In the gas phase, sodium has an ionization potential of 496 kJ/mol as a free atom.

Magnesium has an ionization potential of 738 kJ/mol.

Tables give the ionization potential of aluminum as 578 kJ/mol.

Tables give the ionization potential of silicon as 787 kJ/mol.